Within a learned potential, at 300 K with vibrations, on a structure that the potential relaxed and DFT didn't, cubic CoO (Fm-3m, #225) is found to have a V(300 K) from an ML potential including phonons of 9.64 Å3/atom. When it is measured, the volume is 9.68 Å³/atom (diffraction).